Calculated properties

| formula | symmetry | system | functional | remark | result |
|---|---|---|---|---|---|
| MgZn3S4 | P-43m | temperature: 300, mass of: Mg, mass: 9.0 | Boltzmann equation in r²SCAN, with Mg's mass set to 9 | - | average lattice thermal conductivity at 300 K (BTE, r2SCAN) with the atomic mass of one element changed 17.20 W/(m·K); largest principal value of the r2SCAN BTE lattice thermal conductivity tensor at 300 K with the mass of one element artificially altered 17.20 W/(m·K); lowest directional κL at 300 K (r2SCAN, phonon BTE, mass of one element altered) 17.20 W/(m·K); κ_lat anisotropy ratio (max/min) at 300 K from the r2SCAN phonon BTE with mass substitution on a single element 1.00; isotopically pure average lattice thermal conductivity at 300 K (r2SCAN, BTE, one element's mass changed) 18.04 W/(m·K); average phonon linewidth-to-frequency ratio at 300 K from the r2SCAN Boltzmann transport equation with the mass of one element modified 1.14 % |
| SrSeO3 | P2_1/m | - | GW (G0W0@r²SCAN) | - | calculated band-gap energy 6.4 eV |
| zircon-type HfSiO4 | - | substitutional Zr impurity at the Si site (ZrSi), in the growth that favours it most | r²SCAN with HSE06 band edges | - | defect formation energy of the +4 charge state for EF at the valence band edge 1.40 eV; defect formation energy of the +3 charge state for EF at the valence band edge 1.00 eV; defect formation energy of the 0 charge state for EF at the valence band edge 2.98 eV; defect formation energy of the -1 charge state for EF at the valence band edge 9.56 eV; defect formation energy of the -2 charge state for EF at the valence band edge 15.95 eV; defect formation energy of the -3 charge state for EF at the valence band edge 22.88 eV |
| ZnAcAsO | P4/nmm | - | r²SCAN shifted to the HSE06 gap | - | refractive index extrapolated to infinite wavelength 2.87; electronic contribution to the dielectric constant 8.23; n at 589 nm 3.18; Δn(λ → ∞) 0.220; Δn(589 nm) 0.364; direct absorption onset at α = 1 μm⁻¹ 2.69 eV |
| Sr2ZrPbO6 | C2/m | - | PBEsol | without LO-TO splitting | highest phonon wavenumber at q = 0 (without LO–TO splitting) 712 1/cm |
| orthorhombic CaZrO3(100) grown on tetragonal CuGaSe2(110) | - | - | r²SCAN+rVV10 with HSE06 band edges | - | valence-band offset (CaZrO3 minus CuGaSe2) -3.08 eV; conduction-band offset (CaZrO3 minus CuGaSe2) 1.19 eV |
| Gd3Si2O8Br | Ima2 | - | an estimate of Ce³⁺'s light (r²SCAN+U ΔSCF and a learned potential's force constants) | - | estimated Ce³⁺ Stokes shift 0.38 eV; predicted full width at half maximum of each of the two Ce³⁺ emission sub-bands at 300 K 262 meV |
| Ir3Si5(010) slab | P2_1/c | top layer Si, then half a plane of Ir2Si2 and 2 Ir, from the bulk band edges | HSE06 | - | surface ionization potential (IP) 5.3 eV |
| CuLiPb2S2F2 | P-4m2 | - | TASK | - | calculated band-gap energy 2.0 eV |
| La2Cu4ZnAl3 | P-4m2 | - | r2SCAN | - | ρ 6.05 g/cm³ |
| SnTi2N | R3m | 119Sn Mössbauer spectroscopy | r2SCAN | - | chemical isomer shift of tin relative to SnO2 or CaSnO3 1.99 mm/s; quadrupole splitting (QS) at the Sn site 2.20 mm/s; electric field gradient Vzz at Sn -26.5 ×10²¹ V/m²; ηQ(Sn) 0.00 |
| CeEuNi2Sn4 | Amm2 | - | r2SCAN | - | ⟨q_Bader⟩(Ce) 1.46 e; ⟨q_Bader⟩(Eu) 1.32 e; ⟨q_Bader⟩(Ni) -0.64 e; ⟨q_Bader⟩(Sn) -0.38 e |